Computed values

vdW-DF-C09 predicts that delafossite CuFeO2 (R-3m) has a magnetization M of 1.08 μB per atom. As measured, it has a saturation moment per atom of 1.25 μB (delafossite, rhombohedral, powder, in a saturating field, 8 K, pulsed-field magnetization).
r2SCAN meta-GGA gives kappa-phase GeHf9Mo4 a minimum hafnium–germanium bond distance d_min of 2.72 Å, a Mo–Mo nearest-neighbor distance of 2.72 Å and a minimum hafnium–molybdenum bond distance d_min of 2.86 Å.
r2SCAN meta-GGA predicts that HfNi2Sc3 (Pmc2_1) has a reflectivity (450 nm) of 44 %, a reflectivity (550 nm) of 49 %, a reflectivity (633 nm) of 50 % and a reflectivity (650 nm) of 50 %.
HSE06+D3(BJ) gives AlInS3 (C2/m) an electron effective mass of 0.28 m_0.
r2SCAN shifted to the HSE06 gap gives Ag2CdS3SeSi (Cm) a calculated energy difference ΔE (absorption onset minus band gap) of 0.25 eV, a photon energy at which the direct absorption coefficient reaches 10 μm⁻¹ of 3.46 eV, a direct optical absorption coefficient α at λ = 589 nm of 0.97 per μm and a theoretical maximum power conversion efficiency of a 0.5 μm thick solar cell from direct absorption of 17.2 %.
r2SCAN meta-GGA predicts that B3Ir (P6_3/mmc) has a perceptual lightness L* of 70, an a* value of 5, a colour coordinate b* of 13 and a C* of 14.
HSE06+BSE predicts that α-BaO8P2Zr (C2/m) has a ground-state direct-exciton binding energy of 1.353 eV, a spectral position of the lowest-energy bright exciton of 5.097 eV and a 589 nm refractive index with excitonic contributions included of 1.778.
r2SCAN meta-GGA gives Ni5ScSn5Zr4 (R3m) a volume-normalised absorption cross-section of a small spherical particle in water over 400–700 nm of 7.6 μm²/μm³ and a volume-normalised absorption cross-section of a small spherical particle in water over 700–1350 nm of 1.6 μm²/μm³.
r2SCAN+U gives BiIn2NiO6 (R3) a magnetization M of 0.11 μB per atom.
r2SCAN meta-GGA predicts that Ag3Ca (P6_3/mmc) has a g(E_F) of 0.34 per eV per atom.
DFT (PBEsol) predicts that orthorhombic perovskite CaO3Zr has a calculated smallest direct gap of 4.005 eV.
r2SCAN+SOC predicts that AgAl4Cu2Ir (Cmm2) has a density of states within about 0.2 eV of the Fermi energy of 0.271 states/eV per atom.
r2SCAN+SOC predicts that electrons in SrGa4O7 (C2/c) has a S (600 K, doping 1e+18 cm⁻³) of -456 uV/K, a S (600 K, doping 1e+19 cm⁻³) of -262 uV/K and a S (600 K, doping 1e+20 cm⁻³) of -99 uV/K.
r2SCAN meta-GGA gives Ti2Ni-type CoHf2 a Hf 5d projected DOS at the Fermi level (states/eV per Hf atom) of 0.64 and a Co 3d projected DOS at the Fermi level (states/eV per Co atom) of 0.66.
r2SCAN+rVV10 predicts that Rb2PtCl6 (Fm-3m) has a minimum platinum–chlorine bond distance d_min of 2.33 Å and a minimum rubidium–chlorine bond distance d_min of 3.48 Å.
r2SCAN meta-GGA gives KO8P2Sb (R-3) a Frohlich constant for electrons of 4.44, a polaronic binding energy of a conduction electron of 226 meV, an electron polaron mass of 2.9 m_0, a dimensionless Fröhlich hole–phonon coupling constant of 7.89 and an average ħω_LO of 48 meV.